Simulation summary

Within r2SCAN meta-GGA, Yb2C3 (I-43d) is found to have a plasma frequency of 1.44 eV, a rms Fermi velocity of 1.51 ×10⁵ m/s and a resistivity times mean free path of 37.6 ×10⁻¹⁶ Ω m².
Within r2SCAN + SOC, PrCoAl₄ (Pmma) (remark: The undoped crystal's own electrons and holes change the coefficient by 10 μV/K or more up to 10²¹ per cm³ at 300 K, up to 10²¹ at 600 K and up to 10²¹ at 900 K, and the second set's often at heavier doping and lower temperature too. Those values, of which some even have their sign reversed, hang on the overlap, and on giving electrons and holes the same relaxation time. In the DFT code and without spin-orbit coupling, HSE06 gives these bands no gap) is found to have a undoped conductivity over relaxation time (a, 300 K) of 79 ×10¹⁸ per Ω m s, a undoped conductivity over relaxation time (a, 600 K) of 87 ×10¹⁸ per Ω m s, a undoped conductivity over relaxation time (a, 900 K) of 94 ×10¹⁸ per Ω m s, a undoped conductivity over relaxation time (b, 300 K) of 62 ×10¹⁸ per Ω m s, a undoped conductivity over relaxation time (b, 600 K) of 69 ×10¹⁸ per Ω m s and a undoped conductivity over relaxation time (b, 900 K) of 78 ×10¹⁸ per Ω m s.
Within HSE06 + SOC, electrons in Ba4HfTi3O12 (I4mm) is found to have a highest power factor over relaxation time (300 K) of 10 ×10¹⁰ W/(m K² s), a highest power factor over relaxation time (600 K) of 35 ×10¹⁰ W/(m K² s) and a highest power factor over relaxation time (900 K) of 63 ×10¹⁰ W/(m K² s).
Within r2SCAN meta-GGA, Sc₂FeGe₂ (Pbam) is found to have an energy of formation of -0.6 eV/atom.
Within r2SCAN meta-GGA, PrCuS₂ (P2₁/c) is found to have a rms displacement at 298 K (Pr, a) of 0.086 Å, a rms displacement at 298 K (Pr, b) of 0.077 Å, a rms displacement at 298 K (Pr, c) of 0.084 Å, a rms displacement at 298 K (Cu, a) of 0.111 Å, a rms displacement at 298 K (Cu, b) of 0.132 Å and a rms displacement at 298 K (Cu, c) of 0.134 Å.
Within r2SCAN meta-GGA, Mn₂AlB₂ MAB phase (Cmmm) (no spin) is found to have a shear modulus of 195 GPa and a Young's modulus of 466 GPa. Measurements on Mn2AlB2 (Cmmm) find a shear modulus of 102 GPa (with 9 to 12 vol% of impurity phases, at 300 K, by resonant ultrasound spectroscopy, on a polycrystal) and a Young's modulus of 243 GPa (with 9 to 12 vol% of impurity phases, at 300 K, by resonant ultrasound spectroscopy, on a polycrystal).
A (100)-cut slab of Au₃Sn₄ (about 8 Å thick (on the ordered crystal's own axes), with Ge for the outermost Sn) was studied in DFT (PBEsol), where its mean distance to the nearest neighbour equals 2.672 Å, its height between the outermost atoms equals 6.484 Å and its distance from a replaced site to the nearest atom of the rest of the film equals 2.495 Å.
ScIn₂S₄ (Imma) was studied in HSE06 hybrid DFT, where its calculated band gap with spin-orbit coupling equals 0.00 eV.